ZrC (Fm-3m): calculated and measured properties

### Heat capacity at 300 K
| source | value | notes |
|---|---|---|
| a learned potential, quasi-harmonic to first order, at constant pressure, on a structure that the potential relaxed and DFT didn't | 37.4 J/(K mol ZrC) | calculated |
| measured | 38 J/(mol K) | heat capacity |
| measured | 37.9 J/(mol K) | heat capacity, 298 K |
| measured | 37.9 J/(mol K) | heat capacity, 298 K |

### Thermal expansion at 300 K
| source | value | notes |
|---|---|---|
| a learned potential, quasi-harmonic to first order, on a structure that the potential relaxed and DFT didn't | 5.3 10⁻⁶/K | calculated |
| measured | 6.6 10⁻⁶/K | polycrystal, 298 to 1273 K |